## Mg₅Pd₆Si (Cmmm, orthorhombic)
r²SCAN results
electric field gradient Vzz at Si: -0.90 ×10²¹ V/m²
Si quadrupolar asymmetry parameter ηQ: 0.59

## Y₂ScRu₃ (Cmmm, orthorhombic), 99Ru Mössbauer spectrum
r²SCAN results
average Mössbauer isomer shift (IS) referenced to ruthenium metal: -0.18 mm/s

## tetragonal barium titanium oxide
rev-vdW-DF2 results
mean atomic volume: 13.2 Å3/atom
lab value: volume = 12.86 Å³/atom (diffraction)

## BaPt₃In₄ (P4/mmm, tetragonal)
r²SCAN results
spectral width of the hyperbolic regime: 0.00 eV
mean imaginary part of the interband dielectric function from 800 to 2500 nm: 37

## Mn₂TiSnO₆ (R3, rhombohedral)
r2SCAN+U and HSE06 results
C15: 5.6 GPa

## wurtzite aluminium nitride (P6₃mc, hexagonal), Mg substituting for Al adjacent to an Al vacancy
HSE06 results
remark: Mg_Al–v_Al can rearrange into a lower defect
(0/1-) CTL above the VBM: 1.52 eV
(0/1-) CTL below the CBM: 4.08 eV
(1-/2-) CTL above the VBM: 2.31 eV
(1-/2-) CTL below the CBM: 3.29 eV
(2-/3-) CTL above the VBM: 2.92 eV
(2-/3-) CTL below the CBM: 2.68 eV

## Cd₂ZnSe₃ (Imm2, orthorhombic), negative charge carriers (e⁻)
HSE06 + SOC results
maximum S²σ/τ at 300 K: 1.4 ×10¹⁰ W/(m K² s)
maximum S²σ/τ at 600 K: 3.7 ×10¹⁰ W/(m K² s)
maximum S²σ/τ at 900 K: 6.8 ×10¹⁰ W/(m K² s)

## Ag₉ZnAl₂ (P4/mmm, tetragonal)
r²SCAN results
plasma frequency: 7.53 eV
root mean square (RMS) electron velocity on the Fermi surface: 11.2 ×10⁵ m/s
ρ0λ product: 10.2 ×10⁻¹⁶ Ω m²
smallest intraband plasma frequency: 7.10 eV
ωp,max: 7.74 eV
resistivity × MFP along the best axis: 9.62 ×10⁻¹⁶ Ω m²

## 4H-niobium(IV) selenide
r2SCAN+rVV10 results
average on-site harmonic force constant for niobium: 242 N/m
average on-site harmonic force constant for selenium: 145 N/m

## V₂Rh₅Pt₅ (C2/m, monoclinic)
r²SCAN results
resistivity × MFP, worst axis: 16.5 ×10⁻¹⁶ Ω m²

## CaLaCrSnO6 (Pc)
r2SCAN+U results
width of the fully spin-polarized energy window below the VBM: 1.26 eV
energy of the other spin channel's band edge above the conduction band minimum: 0.64 eV

## Ca3NiAg (P21/m), (100) surface, ending in Ag over Ca
r²SCAN results
shift of the outer Ag atoms toward the vacuum, relative to the slab midplane: -0.62 Å